DFT results

formula	symmetry	case	method	remark	result
RhCu3K2F12	C2, monoclinic	-	r2SCAN	-	net magnetic moment 0.0 μB/atom
AuLaSb2	P4/nmm, tetragonal	-	r2SCAN+rVV10	-	density 9.23 g/cm³; energy above competing phases 30 meV/atom; cohesive energy 4.28 eV/atom; states at Fermi level 0.24 per eV per atom
Pt9Y2Ca	R-3m, rhombohedral	-	r2SCAN	-	colour CIELAB (L*) 82; colour CIELAB (a*) 0.00; colour CIELAB (b*) 5; colour CIELAB (C*) 5
HfSbH	P-6m2, hexagonal	-	r2SCAN	-	energy above hull 0.0 meV/atom; cohesive energy 4.34 eV/atom; density 10.45 g/cm³; formation energy with spin-orbit coupling -0.596 eV/atom
Tl3BiSc2S6	C2/m	-	r2SCAN	-	energy above hull 6 meV/atom; cohesive energy 4.08 eV/atom; density 6.20 g/cm³; formation energy with spin-orbit coupling -1.153 eV/atom
CuDyBaTe3	Cmcm, orthorhombic	at a temperature of 600 K	r2SCAN+rVV10	-	lattice thermal conductivity within one 100 nm grain (a) 1.1 W/(m K); lattice thermal conductivity within one 100 nm grain (b) 0.43 W/(m K); lattice thermal conductivity within one 100 nm grain (c) 0.64 W/(m K)
Tl2ScIO8	Cmmm	-	r2SCAN shifted to the HSE06 gap	-	theoretical onset above band gap 0.63 eV; onset of direct absorption at 10 per μm 3.58 eV; direct absorption at 589 nm 0.00 per μm; efficiency of an ideal solar cell 0.5 μm thick by direct absorption 11.3 %
Al2O3	Pna21	Mg on Al's site, site 4a at 0.18 0.66 0.01, in the growth that favours it most	r2SCAN with HSE06 band edges	further charges may be stable	formation energy with Fermi level at valence band top (charge 0) 1.42 eV; formation energy with Fermi level at valence band top (charge -1) 3.37 eV
GdTaO4	P2/c	-	an estimate of Ce³⁺'s light (PBEsol ΔSCF and a learned potential's force constants)	-	estimated Stokes shift of Ce³⁺ 0.31 eV; estimated width of each of Ce³⁺'s two emission bands at 300 K 253 meV
Ba3Pd2PaO9	P-3m1	-	r2SCAN	-	states at Fermi level with spin-orbit coupling 0.15 per eV per atom
Al4SrS7	Pmn21, orthorhombic	-	r2SCAN	-	spontaneous polarisation 39.8 μC/cm²; switching barrier upper bound 66.9 meV/atom; polar well depth upper bound 66.9 meV/atom; ideal switching field upper bound 38.3 MV/cm; non-polar reference's energy above the crystal 66.9 meV/atom
UIn2Br4Cl2	C2/m, monoclinic	-	HSE06	-	sizes of the largest moments within atomic spheres (U) 1.87 μB